1. orthorhombic FeMoB2 [#38]: r2SCAN+SOC orbital moments (spins along b, Fe) 0.047 μB, orbital moments (spins along a, Fe) 0.038 μB
2. farringtonite-type Co3P2O8, at 300 K: r2SCAN+U cubic forces at classical thermal displacements percent of harmonic 14, four phonon percent of heat carrying phonons scattering 10, tunnelling percent of conductivity 9
3. rhombohedral ScLiS2 [#166]: r2SCAN meta-GGA bulk over shear modulus 1.49, longitudinal sound speed 6.44 km/s, transverse sound speed 3.83 km/s, mean sound speed 4.24 km/s, Debye temperature 482 K, minimum lattice thermal conductivity 1.1 W/(m K)
4. chalcopyrite ZnSiAs2 [I-42d]: r2SCANh lattice constant a 5.601 Å, lattice constant c 10.898 Å [measured: a = 5.606, c = 10.886 Å (experimental value quoted from earlier work)]
5. La3Rh3Te4 [I-43d]: r2SCAN meta-GGA field gradient Vzz (Te) -21.4 ×10²¹ V/m², field gradient's asymmetry (Te) 0.00
6. orthorhombic Ni3MoAs3 [#25]: PET-MAD, harmonic, on a structure that the potential relaxed and DFT didn't lowest optical phonon at Γ (negative if imaginary) by a learned potential 21 cm⁻¹, highest phonon at Γ without the LO shift by a learned potential 314 cm⁻¹, lowest phonon among the waves that double the cell (negative if imaginary) by a learned potential 10 cm⁻¹, most imaginary phonon (negative, or 0 if there is none) by a learned potential 0 cm⁻¹, top of the phonon spectrum by a learned potential 326 cm⁻¹, mean phonon frequency by a learned potential 182 cm⁻¹
7. Ca8CuGa2 [C2/m]: r2SCAN meta-GGA absorption of a small sphere in water (400 to 700 nm) 32 μm²/μm³, absorption of a small sphere in water (700 to 1350 nm) 6.9 μm²/μm³
8. SrLaMnSbO6 [Pc]: r2SCAN+U and HSE06 (remark: signs depend on the cell's orientation) piezoelectric strain coefficient (d11) -1.5 pC/N, piezoelectric strain coefficient (d12) 0.3 pC/N, piezoelectric strain coefficient (d13) 0.6 pC/N, piezoelectric strain coefficient (d15) 0.7 pC/N, piezoelectric strain coefficient (d24) -1.1 pC/N, piezoelectric strain coefficient (d26) -1.2 pC/N
9. akimotoite (MgSiO3) [#148], +3% biaxial strain in the (11-20) plane, other dimensions held: HSE06 hybrid DFT computed smallest direct gap 7.486 eV, median energy of the optical transitions 14.93 eV, energy relative to the unstrained cell 21.84 meV/atom, mean in-plane stress, positive in tension 12.89 GPa [measured: unstrained MgSiO3 (enstatite, Pbca): band gap 8.8 eV (300 K, normal-incidence specular reflectance)]
10. monoclinic Ti6C3N2 [#12]: r2SCAN+SOC formation energy -1.4 eV per atom
11. tetragonal AuCuNi2N [#123]: r2SCAN meta-GGA electrons per atom (filled shells, Ni 3d) 8.8, band centre from the Fermi level (filled shells, Ni 3d) -1.65 eV, electrons per atom (filled shells, Cu 3d) 9.6, band centre from the Fermi level (filled shells, Cu 3d) -3.12 eV, electrons per atom (filled shells, Au 5d) 9.8, band centre from the Fermi level (filled shells, Au 5d) -4.60 eV
12. Ti7W6O30 [P3]: r2SCAN meta-GGA volume 12 Å³ per atom